Crystal & Symmetry & Case & measured & Functional & Remark & Result \\
\hline
Ba2NdMoO6 & No. 2 & - & - & r²SCAN+U & - & Pugh's ratio B/G 3.08; P-wave velocity VP 5.46 km s⁻¹; shear sound velocity 2.60 km s⁻¹; mean sound speed 2.92 km s⁻¹; θ_Debye 348 K; lower limit of lattice thermal conductivity 0.95 W/m·K \\
B2 ScPt & - & - & formation enthalpy -209.6 kJ/mol & MACE-MPA-0 (a learned potential that was trained on PBE), at its own relaxed structure and not DFT's & - & ΔEf -1.23 eV per atom \\
Ca(H2SO4)2(HSO4)2(010) & No. 2 & 2 H (out of H2O2) termination above 2 O (out of H2O2) and O & - & r²SCAN+rVV10 & - & calculated E_gap at the surface 6.41 eV \\
amorphous In0.7Si0.3O1N0.43 on Ge & - & - & - & DFT-r2SCAN & a learned potential made the glass; this method failed its lab check & dielectric layer mass density 5.391 g/cm³ \\
epsilon-FeSi-type nickel monosilicide & - & (001) plane strained biaxially by -3%, remaining dimensions unchanged & NiSi (Pnma): highest zone-centre phonon 398 cm⁻¹ (film, Raman scattering at room temperature) & DFT-PBEsol & without LO-TO splitting & highest optical phonon frequency at Γ 434 cm^-1 \\
La2AsPO8 & No. 82 & +2% uniaxial deformation along [100] & - & HSE06+BSE & doubtful & binding energy of the first direct exciton 1.037 eV; EX (lowest bright state) 5.531 eV; real part of the complex refractive index at 589 nm with excitonic effects 1.932 \\
K3La3S3TeSe2 & No. 8 & - & - & DFT-r2SCAN & - & direction-averaged hole mass mh (harmonic mean) 0.831 m_e; frequency of the highest optical mode at Γ in the computed cell 222.4 cm^-1; enthalpy of mixing ΔH_mix from the R3m end members KLaSSe and KLaSTe 4.202 meV atom⁻¹ \\
P2Se3 & P21/c & - & - & r²SCAN+rVV10 & - & exfoliation energy 17.7 meV/Å²; energy per atom required to isolate a layer from the bulk 90 meV atom⁻¹; IE (monolayer) 5.80 eV; monolayer electron affinity 3.55 eV \\
LiZrPtGa & No. 216 & +1.5% isotropic strain within the (001) plane & - & optB88-vdW & - & calculated bandgap 1.27 eV \\
In2Te & No. 166 & - & - & DFT (LDA) & - & N(E) within ~0.2 eV of EF 0.361 states/eV per atom \\
ZnIn2TeSe3 & No. 1 & - & - & DFT-HSE06 & - & calculated bandgap 1.66 eV \\
La4InCl5 & C2/m & neutral La vacancy (next to 4 Cl and 2 In), 30-atom cell & - & DFT-r2SCAN & - & N(E) within ~0.4 eV of EF 0.435 states/eV per atom \\